Calculated properties

compound; symmetry; case; functional; remark; result; lab value
GaCoLuO4; Cm, monoclinic; under 6 GPa pressure; HSE06; -; largest atomic spin magnetic moment 2.598 Bohr magnetons; -
TiCrSiC3; P3m1, trigonal; in the unit cell of WTiSiC3; HSE06; -; largest atomic spin magnetic moment 2.200 Bohr magnetons; -
NiCrF6; R-3, rhombohedral; -1% (0001) biaxial strain; r2SCAN+rVV10; -; "largest atomic spin magnetic moment 1.823 Bohr magnetons; E(ε) − E(0) 0.491 meV per atom; avg. in-plane stress (+ = tension) -0.721 GPa"; -
ilmenite-type NiMnO3; -; -1% (0001) biaxial strain; r2SCAN; -; "largest atomic spin magnetic moment 2.529 Bohr magnetons; E(ε) − E(0) 2.419 meV per atom; avg. in-plane stress (+ = tension) -4.199 GPa"; unstrained NiMnO3 (R-3): ordered moment 2.2 μB (for Mn, neutron diffraction)
MnLa4OSe6; P6_3mc, hexagonal; -; PBEsol+U; -; largest atomic spin magnetic moment 4.563 Bohr magnetons; -
Sr2GeO4; P21/c; Bi substituting for Sr (8-fold site), 1 in 8; DD-RSH-CAM; doubtful: differences from other cells or methods may come from unequal k-meshes, smearings or other settings; largest atomic spin magnetic moment 0.203 Bohr magnetons; -
ordered Ni2Sn0.5Si0.5O4; F-43m, cubic; -; PBEsol+U; -; largest atomic spin magnetic moment 1.732 Bohr magnetons; -
V3Ca2O8; C2/m, monoclinic; +0.75% (001) biaxial strain; HISS; -; largest atomic spin magnetic moment 0.852 Bohr magnetons; -
layered LiCrO2; R-3m; -; WC; not the ground state; largest atomic spin magnetic moment 2.599 Bohr magnetons; ordered moment 2.68 μB (for Cr, give or take 0.13)
RbVBr3; P63/mmc; -; PBEsol; -; largest atomic spin magnetic moment 2.590 Bohr magnetons; ordered moment 1.5 μB (hexagonal, for V, extrapolated to 0 K)
LiLa2FeO6; R-3; -; N12; not the ground state; largest atomic spin magnetic moment 2.167 Bohr magnetons; -
trirutile VTa2O6; -; +2% biaxial strain parallel to (100), zero out-of-plane strain; HSE06; not the ground state; largest atomic spin magnetic moment 2.587 Bohr magnetons; -
IrSc6O12; R-3, rhombohedral; -; LDA; -; largest atomic spin magnetic moment 1.480 Bohr magnetons; -
NbFeBiSrO6; R3, rhombohedral; -0.75% (0001) biaxial strain; r2SCAN; -; "largest atomic spin magnetic moment 3.538 Bohr magnetons; E(ε) − E(0) 1.232 meV per atom; avg. in-plane stress (+ = tension) -2.015 GPa"; -
MnSe; Cmc2_1, orthorhombic; -; B3PW91; -; largest atomic spin magnetic moment 4.354 Bohr magnetons; -
MnVRb2F6; Fm-3m, cubic; -; PBEsol+U; -; largest atomic spin magnetic moment 4.432 Bohr magnetons; -